With rev-vdW-DF2, we obtain for rhombohedral Sn2Te3 [R-3m, no. 166] (+1.2% biaxial strain parallel to (0001)) a volume of 32.0 Å³/atom.
Calculations on tetragonal Rb2GeBr2Cl4 [I4/mmm, no. 139] with r²SCAN+rVV10 yield a volume of 28.0 Å³/atom.
With r²SCAN, we obtain for ReIr3 [P63/mmc] a volume of 14.2 Å³/atom.
Calculations on monoclinic IrSbP [P21/c, no. 14] with r²SCAN yield a volume of 18.6 Å³/atom.
Calculations on monoclinic PbSe3 [P21/m, no. 11] with r²SCAN+rVV10 yield a volume of 29.5 Å³/atom.
Calculations on pyrite-type PdSb2 with r²SCAN yield a volume of 23.1 Å³/atom. Measurements on it find a volume of 22.51 Å³/atom (diffraction).
Calculations on tetragonal Cs3Pb2F7 [I4/mmm, no. 139] with r²SCAN yield a volume of 23.8 Å³/atom.
With r²SCAN+rVV10, we obtain for trigonal Sn2AsTe [P-3m1, no. 164] a volume of 27.2 Å³/atom.
Calculations on CsCl-type VRu with DFT-LDA yield a volume of 12.9 Å³/atom. When it is measured, the volume is 13.37 Å³/atom (diffraction).
Calculations on rhombohedral K4CdAsP [R3m, no. 160] with DFT-LDA yield a volume of 34.3 Å³/atom.
Calculations on tetragonal AgLiCdSiS4 [I-4, no. 82] with HSE yield a volume of 21.5 Å³/atom.
With r²SCAN, we obtain for trigonal LaGeTeO6 [P312, no. 149] a volume of 13.7 Å³/atom.
With GGA-PBEsol, we obtain for orthorhombic Ga2Se3 [Imm2, no. 44] a volume of 24.3 Å³/atom. In the lab, Ga2Se3 (Cc) shows a volume of 24.56 Å³/atom (diffraction).
With DFT-LDA, we obtain for tetragonal Ta8Si [I4/mmm, no. 139] a volume of 16.9 Å³/atom.
Calculations on La12Sn5S28 [P1] with r²SCAN+rVV10 yield a volume of 24.7 Å³/atom.
Calculations on orthorhombic BaGa2Al4 [Cmmm, no. 65] with r²SCAN yield a volume of 21.1 Å³/atom.
With GGA-PBEsol, we obtain for YSc4 [I4/mmm] a volume of 25.0 Å³/atom.
Calculations on tetragonal Bi2OS2 [P4/nmm, no. 129] (under an applied pressure of 8 GPa) with rev-vdW-DF2 yield a volume of 19.8 Å³/atom.
Calculations on tetragonal ZrCO4 [I41/amd, no. 141] with r²SCAN+rVV10 yield a volume of 9.3 Å³/atom.
With GGA-PBEsol, we obtain for tetragonal SrMgPdGe2 [I-4m2, no. 119] a volume of 20.3 Å³/atom.
Calculations on Hf3Cu4Si4 [Immm] with r²SCAN yield a volume of 14.5 Å³/atom.
Calculations on tetragonal La2AsS [P4/mmm, no. 123] with GGA-PBEsol yield a volume of 26.5 Å³/atom.
Calculations on Pb7O4(BO3)Br3 [C2/c] with BEEF-vdW (remark: it relaxed far from the starting structure) yield a volume of 23.8 Å³/atom. In the lab, Pb7O4(BO3)Br3 (C2/c) shows a volume of 21.17 Å³/atom (293 K, diffraction).
Calculations on D023 MgAg3 [I4/mmm] with r²SCAN yield a volume of 17.4 Å³/atom. Experiment gives MgAg3 (Pm-3m) a volume of 17.34 Å³/atom (diffraction).
With PBEsol+D3(BJ), we obtain for tetragonal LiBeP [P4/nmm, no. 129] (uniaxially strained by +0.75% along [001]) a volume of 12.2 Å³/atom. In experiments on unstrained LiBeP (P4/nmm), the volume is 13.15 Å³/atom (diffraction).
With EAM (force field), we obtain for rhombohedral PdPt6 [R-3m, no. 166] a volume of 15.6 Å³/atom.
Calculations on monoclinic AgAu4In [C2/m, no. 12] with r²SCAN yield a volume of 18.1 Å³/atom.
Calculations on B1 GaP with GGA-PBEsol yield a volume of 16.5 Å³/atom. As measured, GaP (F-43m) has a volume of 20.24 Å³/atom (diffraction).
Calculations on orthorhombic Y2GeSi2 [Immm, no. 71] with PET-MAD-S 1.6 (machine-learned potential) yield a volume of 21.0 Å³/atom.
With r²SCAN, we obtain for monoclinic Tl2ReF7 [C2/c, no. 15] a volume of 16.4 Å³/atom.
Calculations on Li2BaMg2Si2 [R-3m] with r²SCAN+rVV10 yield a volume of 22.3 Å³/atom. When it is measured, the volume is 22.52 Å³/atom (293 K, diffraction).
With PET-OMat-S (machine-learned potential), we obtain for hexagonal CaBi [P63/mmc, no. 194] (+1.6% biaxial strain parallel to (0001)) a volume of 36.7 Å³/atom.